Computed values

Calculations on Ba1 Ni1 O8 Te2 (R$\bar{3}$, rhombohedral) with PBEsol+SOC yield a maximum spin magnetic moment on a single atom of 1.524 μB and a largest magnitude of the atomic orbital moment μ$_L$ of 0.142 μB.

With r2SCAN, we obtain for Fe2 Mn2 Pd3 (Imm2, orthorhombic) (remark: doubtful: it relaxed to a cell whose proportions differ from the given one's by over 8%) an electronic density of states near the Fermi level (within about 0.2 eV) of 0.480 states/eV per atom, a spin polarization P close to the Fermi level of -42.75 % and a maximum spin magnetic moment on a single atom of 3.982 μB.

With r2SCAN with spin–orbit coupling, we obtain for CB electrons in yttrium triiodide (YI$_3$) (R$\bar{3}$, rhombohedral) a maximum power factor divided by relaxation time at 300 K of 24 ×10¹⁰ W/(m K² s), a maximum power factor divided by relaxation time at 600 K of 35 ×10¹⁰ W/(m K² s) and a maximum power factor divided by relaxation time at 900 K of 40 ×10¹⁰ W/(m K² s).

Calculations on La2 O1 S2 (Ibam, orthorhombic) with HSE06 yield a calculated bandgap of 1.92 eV.

Calculations on Sc3In2N5 (C2/m) with PBEsol yield a θ$_D$ from elastic constants of 644.4 K.

With HSEsol, we obtain for bytízite (Cu$_3$SbSe$_3$) a calculated bandgap of 1.36 eV. In experiments on it, the optical gap is 0.95 eV (roughly, from a Tauc plot for an indirect gap, at room temperature, by optical absorption, on a powder).

With r2SCAN, we obtain for the (112) surface of Fe3GaB4 (Pmmm) a workfunction of 4.60 eV.

Calculations on TiSb2 on AlN(0001) with r2SCAN with HSE06 band edges (remark: this method failed its lab check) yield a barrier height Φ$_{Bn}$ of 2.11 eV and a barrier height Φ$_{Bp}$ of 3.50 eV.

Calculations on Ho1 In1 Ir1 (P$\bar{6}$2m, hexagonal) with r2SCAN yield a reflection dip wavelength λ$_{dip}$ of 530 nm and a R at the reflectance dip of 45 %.

Calculations on a Na(110) (Im$\bar{3}$m)/V$_3$Sb(110) (Pm$\bar{3}$n) junction with r2SCAN+rVV10 yield a work of separation W$_{sep}$ of 1.26 J/m2, a closest atomic contact across the interface of 3.03 Å and an interfacial contact potential of -0.962 eV.

Calculations on In1 Sc1 Zn1 (P$\bar{6}$2m, hexagonal) with r2SCAN yield a shear modulus G of 41 GPa and an elastic modulus of 104 GPa.

Calculations on Rh3Ag2Sb (P-3m1) (+1.2% biaxial strain in the (0001) plane) with r2SCAN yield a lattice constant a of 4.522 Å, a c lattice constant of 5.434 Å, a density ρ of 11.15 g/cc, a mean distance to the closest neighbouring atom of 2.710 Å, a minimum first-shell distance around Ag of 2.707 Å and a longest Ag–X distance (X = first-shell neighbor) of 3.269 Å.

Calculations on Ag1 In3 Y2 (Pmm2, orthorhombic) with r2SCAN yield a shear modulus G of 41.1 GPa, an elastic modulus of 103 GPa, a Poisson ratio (ν) of 0.25, a density ρ of 7.15 g/cc, a bulk modulus under hydrostatic loading of 67.7 GPa and an elastic anisotropy index Aᵁ of 0.18.

With r2SCAN+U+rVV10 shifted to the HSE06 gap, we obtain for Br4 Li1 Ti1 (P2/m, monoclinic) a static index of refraction (electronic only) of 2.00, a high-frequency dielectric constant of 4.01, a 589 nm refractive index of 2.08, a long-wavelength Δn of 0.155, a birefringence (λ = 589 nm) of 0.199 and an Abbe number V$_d$ of 16.

Calculations on monoclinic dibarium titanate with r2SCAN yield a frequency of the most intense Raman mode of 759 1/cm, an integrated intensity of the strongest Raman line as a percentage of the total of 25, a scattering efficiency of the strongest Raman line of 120 ×10⁻⁹ per cm per sr, a summed Raman efficiency ΣS_i (all peaks) of 490 ×10⁻⁹ per cm per sr and an average high-frequency dielectric constant ε$_∞$ of 3.64.

With r2SCAN, we obtain for Al3 Ru1 Y3 (C2/m, monoclinic) a Ru-site V$_{zz}$ of -8.87 ×10²¹ V/m², a η of the EFG at Ru of 0.54, a Ru NQCC (absolute value) of 98.6 MHz and a highest nuclear quadrupole resonance frequency of ruthenium of 28.2 MHz.

Calculations on Bi2 Mn1 O8 Rh1 (Cmmm, orthorhombic) with r2SCAN yield a Mn NQCC (absolute value) of 29.2 MHz, a highest nuclear quadrupole resonance frequency of manganese of 8.24 MHz, a Rh-site V$_{zz}$ of -10.6 ×10²¹ V/m² and a η of the EFG at Rh of 0.97.

With r2SCAN, we obtain for Al1 B1 Ga2 N4 (P$\bar{4}$2m, tetragonal) a lowest zone-center optical phonon frequency (negative if imaginary) of 217.2 1/cm, a direction-averaged lattice contribution to the thermal conductivity at 300 K of 79.07 W/m-K, a κ$_{lat}$ ⊥ c at 300 K of 84.81 W/m-K, a κ$_L$ along the c axis at 300 K of 67.58 W/m-K and an isotopically pure lattice thermal conductivity κ$_{pure}$ at 300 K, averaged over x, y and z of 85.39 W/m-K.

With r2SCAN, we obtain for Co6 Hf5 Ta1 (Immm, orthorhombic) a formation enthalpy of -0.36 eV per atom.

With r2SCAN+rVV10 with HSE06 band edges, we obtain for Ge(111) (Fd$\bar{3}$m) covered by YCuS$_2$(001) (Pnma), lattice match 2 a valence band discontinuity ΔE$_v$ (positive if higher in YCuS$_2$) of -1.90 eV and a conduction band discontinuity ΔE$_c$ (positive if higher in YCuS$_2$) of 0.0807 eV.

With r2SCAN with HSE06 band edges, we obtain for S at the N position in Ca4 N4 Si1 (P2$_1$/c, monoclinic) (4e site at (0.4, 0.53, 0.6), most favorable growth conditions for the defect) (remark: further charges may be stable) a defect formation energy of the 0 charge state for E$_F$ at the valence band edge of 2.35 eV.

Calculations on Li2MnBr6 (R-3) with HSE06 yield a calculated bandgap of 1.11 eV.

Calculations on Cs1 Mn1 Te3 U1 (Cmcm, orthorhombic) with HSE06 yield a calculated smallest valence-to-conduction band separation at the same k-point of 0.83 eV.

With r2SCAN+rVV10, we obtain for C$_{11}$H$_9$FN$_2$O$_3$ (P$\bar{1}$, triclinic) a calculated bandgap of 3.63 eV.